* hexagonal TiAl₅ [P6₃22]: DFT-r2SCAN ħω_p 4.05 eV, root-mean-square Fermi velocity 5.00 ×10⁵ m/s, figure of merit ρ_0λ 16.5 ×10⁻¹⁶ Ω m², minimum plasma energy ħω_p 3.75 eV, maximum plasma frequency 4.19 eV, figure of merit ρλ along the optimal transport axis 15.6 ×10⁻¹⁶ Ω m²
* CaPrSi3 [Cmcm]: DFT-r2SCAN ρ 4.02 g/cm³, energy relative to competing phases 23 meV per atom, density of states at the Fermi level 0.45 per eV per atom
* Ca2Au3Al2 [Cmcm]: DFT-r2SCAN interband imaginary permittivity ε″ at 3 eV 9.6, interband imaginary permittivity ε″ at 5 eV 5.3
* rhombohedral LaNiRhGa [R3m]: DFT-r2SCAN (remark: metallic, and in good metals electrons carry most of the heat) K/G 2.93, longitudinal wave velocity 3.95 km s⁻¹, transverse speed of sound 1.91 km s⁻¹, Debye velocity 2.15 km s⁻¹, Debye temperature (Θ_D) 239 K, minimum lattice thermal conductivity κ_min 0.60 W/m-K
* PdPt2 [I4/mmm]: DFT-r2SCAN formation energy from the elements -0.02 eV/atom
* NbAu2Zn [P4/mmm]: DFT-r2SCAN interband imaginary permittivity ε″ at 3 eV 13, interband imaginary permittivity ε″ at 5 eV 9.2
* L12 CoPt₃: DFT-r2SCAN net magnetic moment μ 0.77 μB/atom [lab value: saturation moment per atom 0.61 μB]
* monoclinic MgCd₃OTe₃ [Pm]: DFT-r2SCAN ρ 5.478 g/cm³, average nearest-neighbor distance 2.456 Å, lattice parameter a 7.328 Å, lattice parameter b 4.406 Å, cell parameter along the c axis 7.419 Å, conventional-cell β 105.8 deg
* triclinic C₁₅H₁₆O₂S₂ [P1̄]: r2SCAN+rVV10 conduction-band effective mass 5.20 mₑ
* orthorhombic TiCoAs [Pnma]: r2SCAN + SOC (remark: The undoped crystal's own electrons and holes change the coefficient by 10 μV/K or more up to 10²¹ per cm³ at 300 K, up to 10²¹ at 600 K and up to 10²¹ at 900 K, and the second set's often at heavier doping and lower temperature too. Those values, of which some even have their sign reversed, hang on the overlap, and on giving electrons and holes the same relaxation time. r2SCAN can close a real gap. HSE06 gives these bands no gap) relaxation-time-normalized electrical conductivity of the undoped crystal parallel to the a axis at 300 K 14 ×10¹⁸ per Ω m s, relaxation-time-normalized electrical conductivity of the undoped crystal parallel to the a axis at 600 K 16 ×10¹⁸ per Ω m s, relaxation-time-normalized electrical conductivity of the undoped crystal parallel to the a axis at 900 K 20 ×10¹⁸ per Ω m s, intrinsic b-axis conductivity normalised by the relaxation time τ at 300 K 22 ×10¹⁸ per Ω m s, intrinsic b-axis conductivity normalised by the relaxation time τ at 600 K 33 ×10¹⁸ per Ω m s, intrinsic b-axis conductivity normalised by the relaxation time τ at 900 K 43 ×10¹⁸ per Ω m s
* CuAu-ordered Ga₀.₅Al₀.₅N, N on the Al site: DFT-HSE06 ε(-1/-2) − E_v 3.96 eV, E_c − ε(-1/-2) 0.21 eV
* cubic Sr₆BiO₈ [Fm3̄m]: DFT-r2SCAN formation energy from the elements -2.62 eV/atom